Calculated properties

We ran r²SCAN shifted to the HSE06 gap on SrHF [P4/nmm, tetragonal] and found that its n(0) is 1.62, its optical dielectric constant is 2.61, its refractive index at 589 nm is 1.64, its static electronic birefringence is 0.024, its optical anisotropy Δn (589 nm) is 0.031 and its Abbe number is 33. When CuMg2Ta2O8 [C2/c, monoclinic] is calculated with r²SCAN, the distance to the convex hull is 65 meV atom⁻¹, the cohesion energy is 6.23 eV atom⁻¹, the crystal density is 6.94 g/cm^3 and the SOC-corrected formation energy is -2.693 eV atom⁻¹. We ran HSE06+D3 on C2H18CdN2O12S2 [P-1, triclinic] ((001) in-plane biaxial strain of +0.8%) and found that its cell length a is 6.921 angstrom, its unit-cell parameter b is 7.277 angstrom, its unit-cell parameter c is 7.326 angstrom, its crystal density is 2.203 g/cm^3, its average nearest-neighbor distance ⟨d_NN⟩ is 1.176 angstrom and its d_min(O–first shell) is 0.979 angstrom. As measured, C2H18CdN2O12S2 (P-1) has a = 6.911, b = 7.306, c = 7.363 Å (single crystal, 293 K, single-crystal X-ray diffraction, on the paper's own axes). We ran HSE on the (100) surface of RaAgSF [P4/nmm] (4.3 Å film) and found that its surface EA is 2.5 eV. We ran HSE on a sheet of GeO [Imm2] (1 layer) and found that its calculated E_g^dir is 3.914 eV and its orientationally averaged effective hole mass (harmonic average) is 2.849 m₀. We ran r²SCAN on Y3Cu7Zn2 [R-3m, rhombohedral] and found that its real part ε_1 of the complex permittivity for 633 nm light is -12 and its imaginary part of the dielectric constant at a wavelength of 633 nm is 12. When Y(OH)2Cl [P21/m, monoclinic] is calculated with r²SCAN+SOC, the valence-band spin splitting is 0.00 meV, the valence-band spin-splitting coefficient α is 0.00 eV Å, the SOC-induced conduction-band spin splitting is 0.00 meV and the spin-splitting parameter α of the conduction band is 0.00 eV Å. When RbMgTiF6 [Imma, orthorhombic] is calculated with r²SCAN+U, the distance to the convex hull is 13 meV atom⁻¹ and the crystal density is 3.26 g/cm^3. When PrWN3 [R3c, rhombohedral] is calculated with r²SCAN, the V/N is 13 A^3/atom. When SrAl2O4 [P21/m, monoclinic] is calculated with EV93 (remark: doubtful), the m_e* is 1.24 m₀. When Ba2ReO5 [Pnma] is calculated with r²SCAN, the m_e* is 3.40 m₀. We ran r²SCAN on Sr3BiRhO6 [R-3c, rhombohedral] and found that its distance to the convex hull is 0.0 meV atom⁻¹, its cohesion energy is 4.96 eV atom⁻¹, its crystal density is 6.92 g/cm^3 and its SOC-corrected formation energy is -2.183 eV atom⁻¹. We ran r²SCAN+U on Cu3Ta7O19(1 -1 1) surface [P-1, triclinic] and found that its surface formation energy is 1.2 J m-2. We ran r²SCAN+rVV10 on the cubic ZnS(110)/AgI(110) interface and found that its ideal work of separation is 0.282 J m-2, its shortest film–substrate distance is 2.53 angstrom and its interface dipole is 0.0388 eV. We ran HSE on BaSrHfS4 [Cmmm, orthorhombic] ((001) in-plane biaxial strain of -0.5%) and found that its first-shell S bond distance (max.) is 2.561 angstrom and its lattice strain Δd/d_0 of the (001) planes is 0.427 %. When FeSc2PuO8 [Cmmm, orthorhombic] is calculated with r²SCAN+U shifted to the HSE06 gap, the calculated blueshift of the absorption onset from the bandgap is 0.10 eV, the threshold energy for direct absorption of 10 per micrometer is 2.66 eV, the direct contribution to the absorption coefficient at 589 nm is 0.00 per μm and the maximum theoretical PV efficiency for a 0.5-micrometer-thick absorber (direct absorption only) is 10.0 %.